Computed values

CaNb2CN2 (P-3m1) | r²SCAN | enthalpy of formation: -1.16 eV per atom
4H-germanium, As$_{\mathrm{Ge}}$ defect, site 4f at 1/3 2/3 0.16 | r2SCAN with HSE06 band edges | trap level E$_{t}$ − E$_{v}$ (0/+): 0.56 eV | donor ionization energy (0/+): 0.01 eV; vs experiment: Ge (Fd-3m): defect level below the conduction band = 14.2 meV, or 0.0142 eV (for As, donor, substitutional), defect level below the conduction band = 0.013 eV (for As, donor, substitutional)
Ir1 Na2 Ni1 O4 (P2/m) | r2SCAN+U | net spin moment: 0.00 μB per atom
Au1 Cu1 Ta1 (P-6m2) | r²SCAN | tantalum 5d density of states at the Fermi energy per eV per tantalum atom: 0.61 | copper 3d density of states at the Fermi energy per eV per copper atom: 0.064 | gold 5d density of states at the Fermi energy per eV per gold atom: 0.061
SrCaCdAsP (Cmc21) | r2SCAN+rVV10 | NN Cd–As separation: 2.66 Å | NN Cd–P separation: 2.68 Å | NN Ca–As separation: 2.93 Å | NN Sr–As separation: 3.11 Å
C$_{3}$H$_{5}$Cl$_{3}$MnN$_{2}$ (C2/c) | r2SCAN+rVV10 | manganese phonon band centre: 145 1/cm | carbon phonon band centre: 846 1/cm | nitrogen phonon band centre: 788 1/cm | hydrogen phonon band centre: 1643 1/cm | chlorine phonon band centre: 158 1/cm
Co2 O4 Sr1 (Pmmn) | r2SCAN+U | average volume per atom: 11.5 Å^3/atom
KNa2CdH5 (Immm) | AM05 | hole effective mass (harmonic mean over directions): 0.467 m_e
Cu1 Mg1 P1 (Pnma) | r²SCAN | E_above_hull: 0.0 meV per atom | crystal binding energy relative to isolated atoms: 3.51 eV per atom | density: 4.48 g cm⁻³
Y2Mg3Ga2 (C2/m) | r²SCAN | width of the hyperbolic region: 0.00 eV | interband ε$_{2}$ averaged over 800–2500 nm: 34
Cs3Li2PuCl9 (P-3m1) | r2SCAN+rVV10 | E_above_hull: 12 meV per atom | crystal binding energy relative to isolated atoms: 3.69 eV per atom | density: 3.80 g cm⁻³ | DFT+SOC formation energy: -2.290 eV per atom
La2NbAsO8 (I-4m2) | MS-PBEl (remark: doubtful) | hole effective mass (harmonic mean over directions): 1.953 m_e
ordered Mg$_{0.5}$Zn$_{0.5}$O (P3m1), Li$_{\mathrm{Mg}}$ defect | r2SCAN with HSE06 band edges (remark: further charges may be stable) | emission FWHM at room temperature for electron capture in charge state 0: 0.54 eV
Zr2Co2Au (P4/mbm) | SevenNet-l3i5 (machine-learned potential) | enthalpy of formation: -0.44 eV per atom
Fr2AmCl8 (C2/m) | r2SCAN+rVV10 shifted to the HSE06 gap | long-wavelength refractive index: 1.82 | electronic dielectric constant: 3.30 | refractive index at 589 nm: 2.01 | Δn(λ → ∞): 0.177 | birefringence value (Δn) at λ = 589 nm: 0.435 | absorption threshold for vertical transitions at α = 1 μm⁻¹: 2.12 eV
Co2GeSi (P21), (110) surface, no spin | r²SCAN | surface energy per unit area: 1.67 J m⁻²
Cs1 Hf1 Li1 Se3 (Cmcm) | r2SCAN+rVV10 shifted to the HSE06 gap | index of refraction for a-polarized light (589 nm): 3.15 | refractive index at 589 nm for light polarized along b: 2.53 | index of refraction along c at a wavelength of 589 nm: 2.93
O6 Si2 Zr1(110) (C2/c) | G0W0@r2SCAN, with the vacuum from r2SCAN (remark: about 1.4 eV more on a face of like energy) | G0W0 electron affinity of the most stable surface: 0.93 eV | surface ionisation potential of the most stable crystal face from one-shot GW: 9.21 eV
Cl2 F4 Sn1 Tl2 (C2/m) | r2SCAN+rVV10 | average QTAIM atomic volume of Tl: 28.0 Å3 | average QTAIM atomic volume of Sn: 10.2 Å3 | average QTAIM atomic volume of Cl: 27.5 Å3 | average QTAIM atomic volume of F: 15.4 Å3
Ba2 Ga1 Se5 Sn1 (Cmc2$_{1}$) | r2SCAN+rVV10 | centroid of the occupied Sn 5s PDOS (E$_{F}$ = 0): -6.52 eV | Sn 5p electron count per atom (filled states): 1.9 | Se 4p electron count per atom (filled states): 4.9 | centroid of the occupied Se 4p PDOS (E$_{F}$ = 0): -2.60 eV
Nb1 Ni4 P16(001) (C2/c), P-terminated, with P and NiP beneath | r²SCAN | work function φ: 5.27 eV
Ga1 O2 Rb1 (Pbca) | r2SCAN+rVV10 | enthalpy of formation: -2.05 eV per atom
Sc2GeTe (R-3m), (10-14) surface | r²SCAN | work function φ: 4.20 eV
MgV6O5F19 (P1) | r2SCAN+U+rVV10 | computed VBM–CBM gap: 0.93 eV
double perovskite LiPr$_{2}$IrO$_{6}$ | r²SCAN | average volume per atom: 12.2 Å^3/atom; vs experiment: volume = 12.08 Å³/atom (diffraction)
Ge1 Nb2 Zr1 (Cmcm) | r²SCAN | R(450 nm): 51 % | R(550 nm): 55 % | R(633 nm): 58 % | R(650 nm): 59 %
Te1 Y2 (Pnma) | r2SCAN+rVV10 | N(E$_{F}$) including spin-orbit coupling: 0.70 per eV per atom
Ca2 Cl1 O4 V1 (Pbcm), F$_{\mathrm{O}}$ defect, site 8e at 0.21 0.57 0.03, in the growth that favours it most | r2SCAN with HSE06 band edges (remark: further charges may be stable) | E$_{f}$(q = +1, E$_{F}$ = E$_{VBM}$): -1.92 eV | E$_{f}$(q = 0, E$_{F}$ = E$_{VBM}$): 1.19 eV
K3 Mo2 Na1 O8(11-20) (P-3m1) | r2SCAN+rVV10 | surface energy per unit area: 0.42 J m⁻²
Rh4 Sn1 V1 Zn2 (P4/mmm) | r²SCAN | elastic constant C$_{11}$: 316 GPa | elastic constant C$_{12}$: 114 GPa | elastic constant C$_{13}$: 167 GPa | elastic constant C$_{33}$: 274 GPa | elastic constant C$_{44}$: 105 GPa | elastic constant C$_{66}$: 49.9 GPa
alpha-indium(I) chloride | r²SCAN | a: 12.358 Å; vs experiment: a = 12.368 Å (cubic)
Be5 Rh6 Ta1 (Immm) | r²SCAN | real permittivity ε′ at 633 nm: 3.6 | absorptive part ε$_{2}$ of the complex permittivity for 633 nm light: 20